DFT results

When barium yttrium copper oxide (Ba2YCu3O7) (Pmmm) is calculated with r2SCAN+D4, the volume is 13.1 Å³/atom. Experimentally, Ba2YCu3O7 (Pmmm) has a volume of 13.33 Å³/atom (diffraction). When iridium germanide (IrGe) (Pnma) (at 9 GPa) is calculated with PET-OMAD-S (machine-learned potential), the volume is 14.7 Å³/atom. Experiment gives IrGe (Pnma) at ambient pressure a volume of 15.37 Å³/atom (diffraction). We ran r2SCAN meta-GGA on Ta2Eu4Na2K2O13 (C2/c) and found that its volume is 14.9 Å³/atom. When Ta2Eu4Na2K2O13 (C2/c) is measured, the volume is 14.89 Å³/atom (294 K, diffraction). When lithium plutonium oxide (Li5PuO6) (C2/m) is calculated with r2SCAN meta-GGA, the volume is 9.4 Å³/atom.